Calculated properties

formula  space group  functional  bulk modulus [GPa]  experiment
ScPt$_{2}$Zn  I4/mmm, tetragonal  r²SCAN  174  -
MnGe  P6$_{3}$/mmc, hexagonal  r²SCAN  94  MnGe (cubic B20, P213): bulk modulus 106 GPa (powder, neutron diffraction under pressure)
BSiAsN$_{4}$  R3, rhombohedral  PET-OMat-S (machine-learned potential)  179  -
GaRh$_{2}$Se$_{4}$  Fd$\bar{3}$m, cubic  r²SCAN  79  -
K3SrCe2S6  C2/m  r2SCAN+rVV10  42  -
ZrPdCuAl  F$\bar{4}$3m, cubic  r²SCAN  152  -
RhPt$_{2}$Al$_{3}$  P4/mmm, tetragonal  r²SCAN  207  -
Y$_{2}$IrPdIn$_{4}$  Amm2, orthorhombic  r²SCAN  97  -
TaNiB$_{2}$  Pnma, orthorhombic  r²SCAN  302  -
Cu$_{2}$CdSnSe$_{2}$S$_{2}$  Fmm2, orthorhombic  r²SCAN  66  -
Ca$_{4}$Pd$_{3}$Au  P4/mmm, tetragonal  r²SCAN  60  -
Mg2NbNi9  P4/mmm  r²SCAN  172  -
K2MnV4O12  P21/c  r2SCAN+U  32  -
ScCuIn$_{2}$  Cmcm, orthorhombic  r2SCAN+rVV10  89  -
Zr$_{3}$C$_{2}$  Fddd, orthorhombic  r²SCAN  162  -
C$_{8}$H$_{12}$I$_{2}$  C2/c, monoclinic  r2SCAN+rVV10  9  -
Hf$_{3}$SiC$_{2}$  P6$_{3}$/mmc, hexagonal  r²SCAN  190  -
Mg$_{3}$NiO$_{4}$  Pm$\bar{3}$m, cubic  r2SCAN+U  175  -
Ag2Ni5  I4/mmm  EAM (force field)  113  -
ThTiGe$_{3}$  P6$_{3}$/mmc, hexagonal  r²SCAN  114  -
Y$_{3}$ScO  Pm$\bar{3}$m, cubic  r²SCAN  66  -
Y$_{2}$ZrRu$_{2}$Ag$_{2}$  I4/mmm, tetragonal  r²SCAN  116  -
La$_{2}$YFeSn  P4/mmm, tetragonal  r²SCAN  57  -
Nb6AuIn  P4/mmm  r²SCAN  165  -
Sr2Rh4ZnSn3  P-4m2  r²SCAN  100  -